DFT results

Nb3V2Zn [Cmmm] was studied in OFR2, where its calculated band gap equals 0.00 eV.
SrLa2Mn2O7 [I4mm, tetragonal] was studied in r2SCAN+U, where its elastic constant (C11) equals 268 GPa, its elastic constant (C12) equals 89.6 GPa, its elastic constant (C13) equals 105 GPa, its elastic constant (C33) equals 257 GPa, its elastic constant (C44) equals 79.9 GPa and its elastic constant (C66) equals 81.2 GPa.
amorphous Ni55Ta20Si15Al10 was studied in r2SCAN (remark: a learned potential made the glass), where its harmonic heat capacity (500 K) equals 0.319 J/(g K) and its harmonic heat capacity (600 K) equals 0.322 J/(g K).
Within r2SCAN, Mg2PSe [R3m, rhombohedral] is found to have a gap slope with pressure of 32.0 meV/GPa, a calculated gap slope with log volume of -2.16 eV, a calculated least direct gap slope with log volume of -2.16 eV and a hydrostatic bulk modulus of 67.3 GPa.
KZnP [P63/mmc] was studied in PBEsol, where its volume equals 23.7 Å³/atom. When KZnP (P63/mmc) is measured, the volume is 24.48 Å³/atom (diffraction).
Within PBEsol, Hf2PtAl3 [Cmmm] (on the lattice of Ti2PtAl3) is found to have a density of states within about 0.2 eV of the Fermi level of 0.512 states/eV per atom.
Within optPBE-vdW, MgCrO4 [Cmcm] is found to have a calculated smallest direct gap of 2.307 eV.
Co7Pt6 [R-3m, rhombohedral] was studied in r2SCAN, with independent particles, where its film's extinction coefficient k at 248 nm equals 2.41 and its film's refractive index n at 248 nm equals 1.35.